## wolframite-type MgWO4 (P2/c), -1.5% uniaxial strain along [010]
TM results
calculated band-gap energy: 3.3 eV
measured: unstrained MgWO4 (wolframite, monoclinic, P2/c): band gap 4.06 eV

## ordered CaSi1.5Ge0.5O5 (#2)
rigid-ion Morse (force field) results
Voigt–Reuss–Hill shear modulus: 65.89 GPa
isotropic Young's modulus in the Voigt–Reuss–Hill (VRH) scheme: 173.8 GPa
maximum zone-centre vibrational frequency of the computational cell: 947.4 cm^-1
mixing enthalpy with respect to C2/c CaGe2O5 and C2/c CaSi2O5: -40.86 meV atom⁻¹
Poisson's ratio (Hill): 0.319
isotropic aggregate V_P: 8.070 km/s

## amorphous Te85Ga15
HSE06 results
remark: a learned potential made the glass
calculated gap without tail states: 1.15 eV

## CrNi14Ge (#123)
r2SCAN results
mean Bader atomic volume of chromium: 9.7 Å³
mean Bader atomic volume of nickel: 10.8 Å³
mean Bader atomic volume of germanium: 12.4 Å³

## LiHf2N3 (P-3m1)
PBEsol results
lowest zone-centre optic mode frequency (negative when imaginary): 74.01 cm^-1
one-third of the trace of the high-frequency dielectric tensor: 8.223
orientation-averaged phonon thermal conductivity at 300 K: 15.25 W m-1 K-1
κ_L perpendicular to c at 300 K: 19.66 W m-1 K-1
κ_L along the c axis at 300 K: 6.438 W m-1 K-1
isotropic average of the lattice thermal conductivity tensor at 300 K in the absence of isotopic disorder: 15.38 W m-1 K-1

## CoCm2(SO4)2(TeO3)2 (#2)
r²SCAN+U results
E_f: -2.1 eV/atom

## GaAsO3 (#54)
r²SCAN + SOC results
band gap E_g including spin-orbit coupling (r2SCAN): 2.36 eV

## bcc Na(111) on cubic Co2MnSi(111)
r²SCAN+rVV10 results
work of interfacial separation: 1.68 J/m^2
minimum interfacial distance: 2.90 Å
Φ(Na) − Φ(Co2MnSi): -2.53 eV

## BaLa2Mn6Si6 (#139)
r2SCAN results
Fermi-level DOS projected onto Ba 5d orbitals (per eV per Ba atom): 0.16
Fermi-level DOS projected onto La 5d orbitals (per eV per La atom): 0.35
Fermi-level DOS projected onto La 4f orbitals (per eV per La atom): 0.078
Fermi-level DOS projected onto Mn 3d orbitals (per eV per Mn atom): 0.49
Fermi-level DOS projected onto Si 3p orbitals (per eV per Si atom): 0.19

## TiCrIrZn (#216), -3% uniaxial strain along [001], other dimensions held
optB88-vdW results
calculated band-gap energy: 0.0 eV

## Zn4P6N12S (#217), sulfur monovacancy
r²SCAN with HSE06 band edges results
remark: further charges may be stable
(2+/0) CTL above the VBM: 2.65 eV
(2+/0) CTL below the CBM: 3.18 eV
(0/2-) CTL above the VBM: 4.23 eV
(0/2-) CTL below the CBM: 1.60 eV

## HfCo5B2 (#71)
r2SCAN results
size of the B NMR quadrupolar coupling C_Q: 0.483 MHz
highest pure quadrupole resonance frequency of boron: 0.242 MHz

## MnFe2 (I41/amd)
r2SCAN results
interband imaginary permittivity ε″ at 3 eV: 16
interband imaginary permittivity ε″ at 5 eV: 6.0

## SrCrAmNbO6 (#216)
HSE06 results
calculated direct band gap: 0.51 eV

## NbV3O8 (#8)
r²SCAN+U results
ΔE to next VB (same spin): 0.09 eV

## Sm2Co15Ga2 (R-3m), (01-11) surface
r2SCAN results
surface energy: 2.0 J/m^2

## A15 Nb3Pt (Pm-3n)
sX-LDA results
DOS near E_F (about ±0.2 eV): 0.927 states/eV per atom

## rock-salt ThN (Fm-3m)
Eliashberg theory (on r²SCAN's linear response, with PBEsol's spin-orbit correction) results
intrinsic coherence length ξ_0: 67 nm
λ⟨ω²⟩ (r2SCAN, with any SOC correction): 567 meV²
logarithmic average phonon frequency ω_log in r2SCAN, including any spin-orbit correction: 20.6 meV

## LiNbAs2O7 (P1), interstitial H, in the growth that favours it most
r²SCAN with HSE06 band edges results
formation energy (E_F = E_g/2): 0.30 eV

## Ag2Cu2TeO6 (#12), at 300 K
r2SCAN results
frequency at 50% cumulative lattice thermal conductivity for 100 nm grains: 102 cm^-1
frequency at 90% cumulative lattice thermal conductivity for 100 nm grains: 230 cm^-1

## BiTeBr (#156)
the study of doping limits (r²SCAN+rVV10, against HSE06's band edges) results
n-type doping limit (E_CBM − E_F): 0.13 eV
E_pin(p-type) − E_VBM: 0.27 eV

## AgBiO2 (#12)
HSE06 results
remark: doubtful: it includes the strain energy of another functional's geometry
E_f: -0.7 eV/atom

## hexagonal Mg2Ni
r2SCAN results
Fermi-level DOS projected onto Ni 3d orbitals (per eV per Ni atom): 0.49

## ordered TiW0.5Mo0.5C2 (#12)
r2SCAN results
DOS near E_F (about ±0.2 eV): 0.313 states/eV per atom